* Ti5NbIr2 (space group P-4m2): r2SCAN d ln M/d ln V 1.50, bulk modulus 187 GPa
* Zn2Si2SbAs3 (space group C2): r2SCAN volume per atom 22.9 A^3/atom
* Al3P2Sb (space group P3m1), -2.4% uniaxial strain along [11-20], other dimensions held: PBEsol strain energy per atom 5.544 meV/atom, uniaxial stress (tension positive) -2.849 GPa
* La8CoCu2 (space group C2/m): r2SCAN E_f -0.03 eV/atom
* Na2ZnF5 (space group Immm): r2SCAN mean Bader charge on sodium atoms 0.91 e, mean Bader charge on zinc atoms 1.73 e, mean Bader charge on fluorine atoms -0.71 e
* NaAc2PtO6 (space group P2_1/c): r2SCAN magnetic moment per atom 0.10 Bohr magnetons per atom
* Ba2CaGa2P4 (space group C2/m): r2SCAN and r2SCAN+rVV10 electronic dielectric constant 9.45, ionic dielectric constant 9.49, refraction index 3.07, birefringence 0.309, sub-gap reflectivity R 0.259, electronic polarizability αe 39.2 Å³ per formula unit
* CuInZrSe3 (space group Cmcm), Mg on Cu's site: DD-RSH-CAM (1+/0) thermodynamic transition level above the valence band edge 0.70 eV, (1+/0) thermodynamic transition level below the conduction band edge 0.00 eV
* YScO3 (space group Ibca), O vacancy, site 16f at 0.12 0.11 0.16: HSE06 (remark: further charges may be stable) (1-/2-) thermodynamic transition level above the valence band edge 5.58 eV, (1-/2-) thermodynamic transition level below the conduction band edge 0.06 eV
* Ca4Ta2O9 (space group P21/c): r2SCAN band center of the strongest IR absorption 548 cm⁻¹, absolute infrared intensity of the most intense band 1329 km/mol, total infrared intensity 15598 km/mol, wavenumber of the highest-lying longitudinal polar phonon 817 cm⁻¹
* PdCu3N(110) surface (space group Pm-3m), PdCuN termination above 2 Cu: r2SCAN work function φ 5.12 eV
* LiBaSbS3 (space group Pbam): HSE06 computed Eg^dir 2.79 eV, computed band gap including spin-orbit coupling 2.70 eV, computed smallest direct gap including spin–orbit coupling (SOC) 2.76 eV
* BaCaSn3 (space group Cmce): r2SCAN E_f -0.71 eV/atom
* SrAl12 (space group I4/mmm): r2SCAN interband part of Im ε(ω) at a photon energy of 3 eV 9.2, interband part of Im ε(ω) at a photon energy of 5 eV 2.3
* Sr2Ca3Sb4 (space group P21/c), (010) surface, ending in Sr over Ca: r2SCAN+rVV10 outward displacement of the outermost Sr atoms relative to the slab centre -0.29 angstrom
* CrNb3(PO4)6 (space group R3), temperature: 300 K: r2SCAN+U isochoric heat capacity per unit volume 1.90 MJ/(m³ K)
* La3Rh2Cu2Ge2Si2 (space group Immm): r2SCAN C_abs/V of a small sphere in water (400–700 nm) 17 μm²/μm³, C_abs/V of a small sphere in water (700–1350 nm) 6.3 μm²/μm³
* MgHgCd2S4 (space group I-42m): r2SCAN+rVV10 E_f -0.85 eV/atom
* Lu2NiP2 (space group P6_3/mmc): r2SCAN theoretical density 8.78 g/cm³, E_hull (compound itself excluded from the hull) 18 meV/atom, cohesive energy Ec 5.49 eV/atom, total density of states (TDOS) at EF 0.29 per eV per atom
* Sc6GeSe2S3 (space group C2/m), Hf_Sc center (site 2 of 2), 1 of 18 replaced: rev-vdW-DF2 N(E) within ~0.4 eV of EF 0.458 states/eV per atom
* LiBeSb (space group F-43m): HSE06 computed band gap Eg 1.53 eV
* SrPtTe (space group I4_1md), constrained to the BaPtTe lattice: r2SCAN average nearest-neighbor distance 2.960 angstrom, average of the 12 shortest interatomic distances from the Sr site 3.559 angstrom
* MnB4 (space group Pnnm), +2.25% uniaxial deformation along [100]: PET-OMat-S (machine-learned potential) volume per atom 7.3 A^3/atom [experiment: unstrained MnB4 (C2/m): volume 7.33 Å³/atom (diffraction)]
* P-4m2 AlInAs2(100) [zincblende (110)] on P21/c La2SiO5(10-1): r2SCAN+rVV10 with HSE06 band edges valence band step from La2SiO5 to AlInAs2 3.23 eV, conduction band step from La2SiO5 to AlInAs2 -1.61 eV
* La2IrPdSi4 (space group Amm2): r2SCAN Pd 4d orbital occupancy per atom 9.2, occupied Pd 4d band center relative to the Fermi level -4.16 eV, Si 3p orbital occupancy per atom 2.8, occupied Si 3p band center relative to the Fermi level -3.34 eV
* SrMnSi (space group P4/nmm): r2SCAN+rVV10 E_f -0.13 eV/atom
* TbFeO3(100) surface (space group Pnma): r2SCAN+U surface energy σ 1.38 J/m²
* FeV(PO4)2F2 (space group P-1): r2SCAN+U electron effective mass 4.50 m0
* CsAgCl3 (space group I4/mmm), electrons: HSE06+SOC maximum power factor divided by relaxation time at 300 K 1.1 ×10¹⁰ W/(m K² s), maximum power factor divided by relaxation time at 600 K 2.0 ×10¹⁰ W/(m K² s), maximum power factor divided by relaxation time at 900 K 2.1 ×10¹⁰ W/(m K² s)
* Na2UTiO6 (space group R3): r2SCAN DOS effective mass md* of the conduction band 26 m0, effective DOS Nc (T = 300 K) 3.4e+21 cm^-3, energy separation to the next conduction band 0.48 eV, effective mass of holes 4.8 m0, m*_DOS,h 20 m0, effective density of states in the valence band at 300 K 2.2e+21 cm^-3
* amorphous SiO2/HfO2 with an oxide layer of 50% Pr and 50% Sr: r2SCAN (remark: a learned potential made the glass) ΔVt -0.913 V, added thickness 2.67 angstrom, energy per cation with respect to the bulk crystalline oxide -0.765 eV
* Y2Ni3AgSn4 (space group P-4m2): r2SCAN shear modulus μ 28.6 GPa, Young modulus 78.5 GPa, lateral contraction ratio ν 0.37, theoretical density 7.78 g/cm³, bulk modulus 103 GPa